Simulation summary

Cd3Zn2Te5 (space group R3m), -1.5% uniaxial strain along [11-20]; hybrid DFT (HSE06); softest optical mode frequency at q = 0 (negative if unstable): 23.36 cm-1
Co2TaB4 (space group Immm); hybrid DFT (HSE06); softest optical mode frequency at q = 0 (negative if unstable): 174.5 cm-1
hcp Ag, (11-20) biaxial strain, ε = -1%; HSEsol; softest optical mode frequency at q = 0 (negative if unstable): 76.45 cm-1
hexagonal Mn3Ge, (11-20) biaxial strain, ε∥ = +2.4%, ε⊥ = 0; DFT-PBEsol; softest optical mode frequency at q = 0 (negative if unstable): 116.7 cm-1
Ruddlesden-Popper SnBa2O4, +1.5% [001]/[100] shear strain; DFT (LDA); softest optical mode frequency at q = 0 (negative if unstable): 94.86 cm-1
Zn3YMg2 (space group P4/mmm); DFT-PBEsol; softest optical mode frequency at q = 0 (negative if unstable): 90.94 cm-1
wurtzite GaP (space group P63mc), at 1 GPa; DFT (r2SCAN); softest optical mode frequency at q = 0 (negative if unstable): 80.86 cm-1; one-third of the trace of the high-frequency dielectric tensor: 9.145; long-wavelength index of refraction (isotropic average): 3.024; vs experiment: GaP (F-43m) at ambient pressure: electronic permittivity = 9.1 (300 K), refractive index = 3.0379 (at 2000 nm, minimum deviation in a prism)
ordered AlP0.75As0.25 (space group I-42m), -1.2% [001] uniaxial strain; DFT-PBEsol; softest optical mode frequency at q = 0 (negative if unstable): 118.8 cm-1; isotropic average of the lattice thermal conductivity tensor at 300 K: 39.44 W/mK; lattice thermal conductivity κ⊥ (normal to c) at 300 K: 40.63 W/mK; lattice thermal conductivity κL along c at 300 K: 37.05 W/mK; mean κ_lat of the monoisotopic crystal at T = 300 K: 39.44 W/mK